Experimental results

Researchers measured CaSO4 (Cmcm, relative to liquid CS₂, by solid-state NMR, for S) and found that its NMR chemical shift is 326 ppm.
Researchers measured K2S (Fm-3m, relative to liquid CS₂, by magic-angle-spinning NMR, for S) and found that its NMR chemical shift is -174 ppm.